When monoclinic TiO [#12] (T/K = 300) is calculated with r2SCAN+U, the lattice contribution to the thermal conductivity is 21 W/(m K), the isotopically pure κph is 22 W/(m K), the polycrystalline lattice thermal conductivity (100 nm grain size) is 12 W/(m K), the lattice component of thermal diffusivity is 7.2 mm²/s, the constant-volume heat capacity is 2.93 MJ/(m³ K) and the mode-heat-capacity-weighted average anharmonic linewidth as a percentage of frequency is 0.66. When TiO (cubic NaCl type, Fm-3m) is measured, the thermal conductivity is 11 W/(m K). When CuGa3As2Te2 [#115] (T/K = 300) is calculated with r2SCAN+rVV10, the κL,a is 16 W/(m K), the LTC along the b-axis is 16 W/(m K) and the c-axis lattice thermal conductivity is 9.8 W/(m K). When forsterite (Mg2SiO4) [#62] (T/K = 300) is calculated with r2SCAN, the lattice contribution to the thermal conductivity is 11 W/(m K), the isotopically pure κph is 11 W/(m K), the polycrystalline lattice thermal conductivity (100 nm grain size) is 7.6 W/(m K), the lattice component of thermal diffusivity is 4.1 mm²/s, the constant-volume heat capacity is 2.69 MJ/(m³ K) and the mode-heat-capacity-weighted average anharmonic linewidth as a percentage of frequency is 1.2. As measured, it has a thermal conductivity of 0.034 W/(cm K) (forsterite, ceramic). We ran r2SCAN on Na2MoO3(SeO3) [#198] (T/K = 300) and found that its lattice contribution to the thermal conductivity is 1.2 W/(m K), its isotopically pure κph is 1.2 W/(m K), its polycrystalline lattice thermal conductivity (100 nm grain size) is 1.0 W/(m K), its lattice component of thermal diffusivity is 0.54 mm²/s, its constant-volume heat capacity is 2.20 MJ/(m³ K) and its mode-heat-capacity-weighted average anharmonic linewidth as a percentage of frequency is 4.7. We ran r2SCAN on Ba3CaPdO6 [#167] (T/K = 300) and found that its lattice contribution to the thermal conductivity is 5.3 W/(m K), its isotopically pure κph is 5.4 W/(m K), its polycrystalline lattice thermal conductivity (100 nm grain size) is 3.6 W/(m K), its lattice component of thermal diffusivity is 2.4 mm²/s, its constant-volume heat capacity is 2.18 MJ/(m³ K) and its mode-heat-capacity-weighted average anharmonic linewidth as a percentage of frequency is 1.6. We ran r2SCAN on BiMgIrO6 [#163] (T/K = 600) and found that its lattice contribution to the thermal conductivity is 2.5 W/(m K), its isotopically pure κph is 2.5 W/(m K), its polycrystalline lattice thermal conductivity (100 nm grain size) is 2.1 W/(m K), its lattice component of thermal diffusivity is 0.77 mm²/s, its constant-volume heat capacity is 3.21 MJ/(m³ K) and its mode-heat-capacity-weighted average anharmonic linewidth as a percentage of frequency is 4.4. We ran r2SCAN+U on MgMn2GaO6 [P1] (at 600 K) and found that its κL,a is 5.2 W/(m K), its LTC along the b-axis is 5.1 W/(m K) and its c-axis lattice thermal conductivity is 5.5 W/(m K). We ran r2SCAN on TeO3 [Pnna] (at 600 K) and found that its lattice contribution to the thermal conductivity is 9.4 W/(m K), its isotopically pure κph is 9.5 W/(m K), its polycrystalline lattice thermal conductivity (100 nm grain size) is 5.7 W/(m K), its lattice component of thermal diffusivity is 3.2 mm²/s, its constant-volume heat capacity is 2.89 MJ/(m³ K) and its mode-heat-capacity-weighted average anharmonic linewidth as a percentage of frequency is 2.2. When CaZn2Sb2 [#164] (T/K = 300) is calculated with r2SCAN+rVV10, the κL,a is 4.1 W/(m K), the LTC along the b-axis is 4.1 W/(m K) and the c-axis lattice thermal conductivity is 1.6 W/(m K). In experiments on it, the thermal conductivity is 2.37 W/(m K) (295 K, less the electrons' part). When ZnGaON [Pmc21] (at 600 K) is calculated with r2SCAN, the κL,a is 19 W/(m K), the LTC along the b-axis is 14 W/(m K) and the c-axis lattice thermal conductivity is 17 W/(m K). We ran r2SCAN+U on Nd2NiMnO6 [#14] (T/K = 600) and found that its κL,a is 3.3 W/(m K), its LTC along the b-axis is 2.7 W/(m K) and its c-axis lattice thermal conductivity is 3.3 W/(m K). We ran r2SCAN+rVV10 on AgInSnTe4 [#82] (T/K = 600) and found that its κL,a is 0.94 W/(m K), its LTC along the b-axis is 0.94 W/(m K) and its c-axis lattice thermal conductivity is 0.88 W/(m K). We ran r2SCAN on TbBS3 [Pna21] (at 300 K) and found that its κL,a is 2.2 W/(m K), its LTC along the b-axis is 1.7 W/(m K) and its c-axis lattice thermal conductivity is 2.1 W/(m K). When CaGaO(BO3) [#37] (T/K = 600) is calculated with r2SCAN, the κL,a is 1.9 W/(m K), the LTC along the b-axis is 1.7 W/(m K) and the c-axis lattice thermal conductivity is 2.2 W/(m K). We ran r2SCAN+U on Bi2NiPtO6 [#146] (T/K = 600) and found that its κL,a is 2.4 W/(m K), its LTC along the b-axis is 2.4 W/(m K) and its c-axis lattice thermal conductivity is 2.7 W/(m K). We ran r2SCAN+U on Cr3O4 [I41/amd] (at 600 K) and found that its lattice contribution to the thermal conductivity is 7.9 W/(m K), its isotopically pure κph is 7.9 W/(m K), its polycrystalline lattice thermal conductivity (100 nm grain size) is 4.9 W/(m K), its lattice component of thermal diffusivity is 2.2 mm²/s, its constant-volume heat capacity is 3.67 MJ/(m³ K) and its mode-heat-capacity-weighted average anharmonic linewidth as a percentage of frequency is 3.2. We ran r2SCAN on YWN3 [P21/m] (at 600 K) and found that its lattice contribution to the thermal conductivity is 4.5 W/(m K), its isotopically pure κph is 4.5 W/(m K), its polycrystalline lattice thermal conductivity (100 nm grain size) is 3.5 W/(m K), its lattice component of thermal diffusivity is 1.9 mm²/s, its constant-volume heat capacity is 2.41 MJ/(m³ K) and its mode-heat-capacity-weighted average anharmonic linewidth as a percentage of frequency is 4.3. When ThNI [#129] (T/K = 300) is calculated with r2SCAN+rVV10, the κL,a is 13 W/(m K), the LTC along the b-axis is 13 W/(m K) and the c-axis lattice thermal conductivity is 1.1 W/(m K). When Na2Tm2B2TeO10 [#14] (T/K = 300) is calculated with r2SCAN, the lattice contribution to the thermal conductivity is 3.5 W/(m K), the isotopically pure κph is 3.5 W/(m K), the polycrystalline lattice thermal conductivity (100 nm grain size) is 2.6 W/(m K), the lattice component of thermal diffusivity is 1.4 mm²/s, the constant-volume heat capacity is 2.48 MJ/(m³ K) and the mode-heat-capacity-weighted average anharmonic linewidth as a percentage of frequency is 2.3. We ran r2SCAN on Ba8Zr3Sb4O24 [#139] (T/K = 600) and found that its lattice contribution to the thermal conductivity is 2.3 W/(m K), its isotopically pure κph is 2.3 W/(m K), its polycrystalline lattice thermal conductivity (100 nm grain size) is 1.9 W/(m K), its lattice component of thermal diffusivity is 0.85 mm²/s, its constant-volume heat capacity is 2.66 MJ/(m³ K) and its mode-heat-capacity-weighted average anharmonic linewidth as a percentage of frequency is 4.3. When LaBi3S6 [P21/m] (at 300 K) is calculated with r2SCAN+rVV10, the lattice contribution to the thermal conductivity is 1.5 W/(m K), the isotopically pure κph is 1.5 W/(m K), the polycrystalline lattice thermal conductivity (100 nm grain size) is 1.2 W/(m K), the lattice component of thermal diffusivity is 0.99 mm²/s, the constant-volume heat capacity is 1.51 MJ/(m³ K) and the mode-heat-capacity-weighted average anharmonic linewidth as a percentage of frequency is 3.5. We ran r2SCAN on Cu2ZnSiSeS3 [#8] (T/K = 600) and found that its κL,a is 3.3 W/(m K), its LTC along the b-axis is 2.9 W/(m K) and its c-axis lattice thermal conductivity is 2.9 W/(m K). When La2CuTiS5 [#36] (T/K = 300) is calculated with r2SCAN, the κL,a is 4.2 W/(m K), the LTC along the b-axis is 2.0 W/(m K) and the c-axis lattice thermal conductivity is 2.6 W/(m K). When CdGeAsP [#9] (T/K = 300) is calculated with r2SCAN, the κL,a is 8.6 W/(m K), the LTC along the b-axis is 8.0 W/(m K) and the c-axis lattice thermal conductivity is 8.4 W/(m K).